Calculated properties

| Compound | Symmetry | System | Method | Remark | Result | measured |
|---|---|---|---|---|---|---|
| film of RuZn₃ on 4H-SiC(0001̄) | - | - | r²SCAN | - | specific interfacial energy 1.29 J/m² | - |
| Tl₂HgMnBr₆ (thallium mercury manganese bromide) | P1̄ | - | r2SCAN+U+rVV10 shifted to the HSE06 gap | - | 589 nm refractive index along an indicatrix axis inclined at 56° to b 2.29; refractive index n for 589 nm light polarised at 34° to the c axis 2.31; principal refractive index at 589 nm (27° from a) 2.41 | - |
| Zn₃Al₂Se₆ (zinc aluminum selenide) | R3 | temperature: 300 K | r²SCAN | - | 50% thermal conductivity accumulation frequency at 100 nm grain size 48 1/cm; 90% thermal conductivity accumulation frequency at 100 nm grain size 96 1/cm | - |
| B1 ScN | - | - | HSE06 | - | ΔH_f -2.07 eV atom⁻¹ | formation enthalpy -297.9 kJ/mol (NaCl type, 298 K) |
| Cu3AuH | Pm-3m | (111) surface | r²SCAN | - | E_vac − E_F 4.83 eV | - |
| La₅Ir₁₉P₁₂ (lanthanum iridium phosphide) | P6̄2m | - | r²SCAN | - | elastic modulus c11 343 GPa; elastic modulus c12 177 GPa; elastic modulus c13 157 GPa; elastic modulus c33 297 GPa; elastic modulus c44 72.0 GPa | - |
| Ta₂RhB₂ (tantalum rhodium boride) | P4/mbm | - | r²SCAN | - | small-sphere absorption in water over the 400–700 nm range 11 μm²/μm³; small-sphere absorption in water over the 700–1350 nm range 5.0 μm²/μm³ | - |
| BiCO₃ | R3̄m | - | r2SCAN+rVV10 | without LO-TO splitting | top zone-centre optical mode 1480 1/cm | - |
| Co-Ni compound CoNi₂ | - | film, in (001) orientation,, around 10 angstroms thick, outermost nickel swapped out for ruthenium | PBEsol | - | mean distance to the closest neighbouring atom 2.435 angstrom; height difference Δz between the highest and lowest atoms 8.958 angstrom; distance from a substituted site to the nearest host atom in the film 2.462 angstrom | - |
| ScRu₈Si₇ (scandium ruthenium silicide) | Pm3̄m | - | revTPSS | - | net magnetization 0.00 Bohr magnetons per atom | - |
| Ca-Ag-Au compound Ca₃AgAu | Pm | - | r²SCAN | - | orbital-resolved DOS at E_F for Ca 3d (eV⁻¹ per Ca atom) 0.50; orbital-resolved DOS at E_F for Ag 4d (eV⁻¹ per Ag atom) 0.021; orbital-resolved DOS at E_F for Au 5d (eV⁻¹ per Au atom) 0.030 | - |
| Cu₆TiVSe₈ (copper titanium vanadium selenide) | P4̄m2 | - | r²SCAN | - | elastic modulus c11 60.3 GPa; elastic modulus c12 28.6 GPa; elastic modulus c13 18.0 GPa; elastic modulus c33 71.8 GPa; elastic modulus c44 17.5 GPa; elastic modulus c66 26.7 GPa | - |
| Cs₃Na₂AgF₉ (cesium sodium silver fluoride) | P3̄m1 | - | r²SCAN | - | EFG tensor eigenvalue V_zz for Na 0.27 ×10²¹ V/m²; quadrupole asymmetry parameter for sodium 0.72; Na quadrupolar coupling constant C_Q (absolute value) 0.689 MHz; highest nuclear quadrupole resonance frequency of sodium 0.373 MHz; EFG tensor eigenvalue V_zz for Ag -13.8 ×10²¹ V/m²; quadrupole asymmetry parameter for silver 0.02 | - |
| CaCo(CO₃)₂ | R3̄ | - | HSE06 | - | calculated VBM–CBM gap 4.68 eV | - |
| amorphous Ta80Hf20 oxide | - | - | r2SCAN+rVV10 | a learned potential made the glass; this method failed its lab check; its conductivities tend to be low | κ_AF at 300 K 0.671 W/mK; D_th at 300 K 0.298 mm²/s | - |
| NpBr6Cl | C2/m | - | r2SCAN+rVV10 shifted to the HSE06 gap | - | calculated absorption onset relative to the band gap 0.22 eV; direct absorption onset at α = 10 μm⁻¹ 2.25 eV; absorption coefficient at 589 nm from direct transitions 5.2 per μm; limiting efficiency of a 0.5-micrometre-thick solar cell based on the direct absorption spectrum 22.8 % | - |
| Sc₃SbTe₂ | C2/c | - | r2SCAN+rVV10 | - | bulk elastic modulus 69 GPa | - |
| xenotime-type HoAsO₄ | - | - | r²SCAN | - | shear modulus of elasticity 63.9 GPa; Young modulus 168 GPa; Poisson's coefficient ν 0.31; theoretical density 6.53 g/cm^3; modulus of hydrostatic compression 145 GPa; universal elastic anisotropy (A_U) 2.0 | - |
| Tl3Ca2Cl7 | Cmmm | - | r2SCAN+rVV10 | - | ΔH_f -1.95 eV atom⁻¹ | - |
| CsCl-type TmZn | - | - | r²SCAN | - | shear modulus of elasticity 41.5 GPa; Young modulus 104 GPa; Poisson's coefficient ν 0.26; theoretical density 9.15 g/cm^3; modulus of hydrostatic compression 72.1 GPa; universal elastic anisotropy (A_U) 0.73 | shear modulus 38.1 GPa (single crystal, 300 K, Hill average of measured single-crystal elastic constants), Young's modulus 97 GPa (single crystal, 300 K, Hill average of measured single-crystal elastic constants), Poisson's ratio 0.27 (single crystal, 300 K, Hill average of measured single-crystal elastic constants), bulk modulus 70.7 GPa (300 K) |
| HfZrSb (hafnium zirconium antimonide) | Pnma | - | r²SCAN | - | optical dielectric constant (real part, 633 nm) 3.5; imaginary permittivity ε″ at 633 nm 18 | - |
| Mg-Pt-In compound Mg₈PtIn₂ | Immm | - | r²SCAN | - | ⟨V_Bader⟩(Mg) 8.0 Å^3; ⟨V_Bader⟩(Pt) 59.7 Å^3; ⟨V_Bader⟩(In) 54.7 Å^3 | - |
| FeCo₂SnN (iron cobalt tin nitride) | P4/mmm | - | r²SCAN | metallic, and in good metals electrons carry most of the heat | Pugh ratio (K/G) 2.11; longitudinal acoustic velocity 5.83 km/s; transverse sound velocity 3.14 km/s; mean acoustic wave velocity 3.51 km/s; θ_Debye 463 K; minimum lattice contribution to the thermal conductivity 1.3 W/mK | - |
| Sr₂CdO₃ (strontium cadmium oxide) | Immm | - | LDA | doubtful: it includes the strain energy of another functional's geometry | ΔH_f -2.59 eV atom⁻¹ | - |
| RaBiO₃ (radium bismuth oxide) | C2/m | - | r²SCAN | - | ⟨V_Bader⟩(Ra) 27.0 Å^3; ⟨V_Bader⟩(Bi) 14.4 Å^3; ⟨V_Bader⟩(O) 14.7 Å^3 | - |
| NaTeF5 | Pnma | - | HSE06 | - | calculated minimum direct band gap 6.88 eV | - |
| Ba3Sr6Ag | P21/m | - | r²SCAN | - | number of electrons per f.u. not assigned to any atom 0.11 | - |
| Ag₂HgGeSe₄ | Pmn2₁ | +2% (001) biaxial strain, out-of-plane dimension fixed | r²SCAN | - | mean distance to the closest neighbouring atom 2.499 angstrom; shortest Hg–neighbor distance in the first coordination shell 2.678 angstrom; maximum first-shell bond length around mercury 2.772 angstrom | - |
| CsIF6 | R-3 | - | LDA | - | bulk elastic modulus 27 GPa | - |
| Ag₃PS₄ | Pmn2₁ | free carriers (electrons) | r2SCAN + spin-orbit coupling | - | Seebeck coefficient at 300 K and a carrier concentration of 1e+18 cm⁻³ -316 uV/K; Seebeck coefficient at 300 K and a carrier concentration of 1e+19 cm⁻³ -138 uV/K; Seebeck coefficient at 300 K and a carrier concentration of 1e+20 cm⁻³ -38 uV/K | - |
| chalcopyrite AgAlS₂ | I4̄2d | - | r2SCAN+D3(BJ)-ATM | - | ΔH_f -0.96 eV atom⁻¹ | - |
| 2H delafossite CuAlO₂ | - | N incorporated on the O sublattice | r2SCAN with HSE06 band edges | further charges may be stable | number of unpaired electrons in the 0 charge state 1; number of unpaired electrons in the -1 charge state 0.00 | - |